Computed values

When the barium bismuth aluminum oxide BaBiAlO4 in P21/m (calculated at 300 K) is calculated with r2SCAN, the frequency ω at which the normalized cumulative κ_L of 100 nm grains reaches 50% is 50 cm-1 and the frequency ω at which the normalized cumulative κ_L of 100 nm grains reaches 90% is 445 cm-1.
We ran HSE06 on ordered Si0.5Sn0.5 in I-4 (biaxially strained by +1.6% in the (001) plane, cell otherwise fixed) and found that its calculated energy gap is 0.99 eV.
As measured, Al2O3 (R-3c) has a density of 3970 kg/m³ (hexagonal) and a cohesive energy of 731 kcal/mol (corundum). When sapphire (Al2O3) is calculated with r2SCAN, the crystallographic density D_x is 3.99 g cm⁻³, the formation energy with respect to competing phases is -313 meV per atom and the cohesive energy (E_coh) is 6.45 eV per atom.
When YbMgGa4 in P-6m2 is calculated with r2SCAN + spin-orbit coupling (remark: The undoped crystal's own electrons and holes change the coefficient by 10 μV/K or more up to 10²¹ per cm³ at 300 K, up to 10²¹ at 600 K and up to 10²¹ at 900 K, and the second set's often at heavier doping and lower temperature too. Those values, of which some even have their sign reversed, hang on the overlap, and on giving electrons and holes the same relaxation time. r2SCAN can close a real gap. HSE06 gives these bands no gap), the intrinsic σ/τ along the a axis at 300 K is 190 ×10¹⁸ per Ω m s, the intrinsic σ/τ along the a axis at 600 K is 220 ×10¹⁸ per Ω m s, the intrinsic σ/τ along the a axis at 900 K is 270 ×10¹⁸ per Ω m s, the σ_c/τ (undoped, 300 K) is 68 ×10¹⁸ per Ω m s, the σ_c/τ (undoped, 600 K) is 72 ×10¹⁸ per Ω m s and the σ_c/τ (undoped, 900 K) is 76 ×10¹⁸ per Ω m s.
In the lab, Sb2Se3 (Pnma) shows a = 11.77, b = 3.962, c = 11.62 Å (diffraction, on the paper's own axes). When antimonselite (Sb2Se3) is calculated with B3LYP, the unit-cell edge length a is 14.204 Å, the cell parameter along the b axis is 4.051 Å and the lattice parameter c is 12.209 Å.
When the mercury gold oxide HgAuO2 in P-1 is calculated with r2SCAN shifted to the HSE06 gap, the refractive index for 589 nm light polarised at an angle of 37° to the a-axis is 2.72, the real part of the refractive index at 589 nm with the electric field 38° off the b axis is 3.20 and the refractive index at 589 nm nearly normal to the ab plane is 3.43.
When Ti4W in I4/m is calculated with GAM, the DOS within ~0.2 eV of E_F is 1.828 states/eV per atom.
We ran HSE06 on interstitial Mg in amorphous GaO (atomic ratio Ga:O = 40:60) (mean value for the sites sampled) (remark: this method failed its lab check; a learned potential made the glass; the carrier often lies away from the defect; often metastable) and found that its charge-state transition level (+2/0) referenced to the VBM is 3.70 eV and its charge-state transition level (+2/0) under the CBM is 0.05 eV.
We ran r2SCAN + spin-orbit coupling on BaAl2As2 in P21/c (remark: The undoped crystal's own electrons and holes change the coefficient by 10 μV/K or more up to 10¹⁸ per cm³ at 900 K, and the second set's often at heavier doping and lower temperature too. Those values hang on the gap, and on giving electrons and holes the same relaxation time. r2SCAN usually makes a gap too narrow. HSE06 gives these bands a gap of 1.51 eV) and found that its σ/τ (undoped, best-conducting axis, 600 K) is 5.2e-05 ×10¹⁸ per Ω m s, its σ/τ (undoped, best-conducting axis, 900 K) is 0.0053 ×10¹⁸ per Ω m s, its undoped electrical conductivity normalised by relaxation time τ (second principal axis, 600 K) is 3.5e-05 ×10¹⁸ per Ω m s, its undoped electrical conductivity normalised by relaxation time τ (second principal axis, 900 K) is 0.0040 ×10¹⁸ per Ω m s, its smallest principal value of intrinsic σ/τ at 600 K is 2.5e-05 ×10¹⁸ per Ω m s and its smallest principal value of intrinsic σ/τ at 900 K is 0.0030 ×10¹⁸ per Ω m s.
We ran HSE06 on intermetallic WIr3 (1 0 0) in Pmmn (8.7 Å slab) and found that its WF is 5.47 eV.
When Li4Ca3Si2N6 in C2/m is calculated with r2SCAN, the shear elastic modulus is 78.1 GPa, the modulus of elasticity is 188 GPa, the Poisson's ratio is 0.21, the crystallographic density D_x is 2.87 g cm⁻³, the bulk modulus under hydrostatic loading is 106 GPa and the elastic anisotropy (universal index) is 0.19.
We ran r2SCAN+rVV10 on the strontium calcium arsenide Sr2Ca3As3 in P63/mcm and found that its main component V_zz of the EFG tensor at Sr is 1.57 ×10²¹ V/m², its EFG asymmetry parameter η at the Sr site is 0.00, its absolute value of eQV_zz/h at the strontium nucleus is 11.6 MHz, its highest-frequency Sr NQR line is 1.93 MHz, its main component V_zz of the EFG tensor at Ca is -3.88 ×10²¹ V/m² and its EFG asymmetry parameter η at the Ca site is 0.73.
When ZrSiO4 in I41/amd (+4.5% biaxial strain in the (110) plane) is calculated with LC-ωPBE, the calculated E_g^dir is 12.21 eV.
We ran rigid-ion Morse (force field) on MgZnO2 in Pmmn and found that its V/N is 9.3 Å³/atom.
We ran r2SCAN on the (0 2 1) surface plane of yttrium iridium silicide Y2Ir3Si5 in Ibam (top layer Y2Ir3Si5, then Y2Ir3Si5) and found that its WF is 4.26 eV.
When URu3B2 in P6/mmm is calculated with r2SCAN, the R at λ = 450 nm is 56 %, the R at λ = 550 nm is 56 %, the R at λ = 633 nm is 57 % and the R at λ = 650 nm is 58 %.
When the indium hafnium bromide In3HfBr7 in Cm is calculated with r2SCAN+rVV10, the average volume of indium atoms by Bader partitioning is 31.3 Å3, the average volume of hafnium atoms by Bader partitioning is 12.6 Å3 and the average volume of bromine atoms by Bader partitioning is 37.7 Å3.
We ran r2SCAN+U on the manganese tin fluoride MnSnF6 in R-3 and found that its mean onsite force constant of the manganese atoms is 164 N/m, its mean onsite force constant of the tin atoms is 565 N/m and its mean onsite force constant of the fluorine atoms is 131 N/m.
We ran r2SCAN+rVV10 on Cu(NO3)2 in P-1 and found that its C44 is 9.8 GPa, its C55 is 15.1 GPa, its C66 is 29.2 GPa, its C14 is 0.4 GPa, its C15 is 1.7 GPa and its C16 is -1.3 GPa.
When a neutral O-site vacancy (site 1 of 3) in titanium oxide Ti4O in Pmmm (Ti-rich limit, 30-atom supercell) is calculated with r2SCAN, the formation energy is 0.00 eV.
We ran r2SCAN on intermetallic Zr2NiRu in P4/mmm and found that its calculated energy gap is 0.00 eV.
When intermetallic AuPt2Zn in P4/mmm is calculated with HSE06, the single-crystal elastic constant C13 is 169.3 GPa, the single-crystal elastic constant C33 is 240.6 GPa, the single-crystal elastic constant C44 is 76.82 GPa, the ν (Hill average) is 0.367, the polycrystalline longitudinal elastic wave velocity v_l is 3.904 km s⁻¹ and the isotropic aggregate V_S is 1.788 km s⁻¹.
We ran HSE06 on MgAg2TeSe4 in Imma (Imma order with 46% unlike pairs) and found that its calculated energy gap is 0.00 eV.
When AuGeAs in C2 is calculated with r2SCAN, the 5d orbital population per Au atom (occupied states) is 9.5, the Au 5d-band center vs. VBM (occupied states) is -4.90 eV, the 4s orbital population per Ge atom (occupied states) is 1.5, the Ge 4s-band center vs. VBM (occupied states) is -8.63 eV, the 4p orbital population per Ge atom (occupied states) is 2.7 and the Ge 4p-band center vs. VBM (occupied states) is -3.35 eV.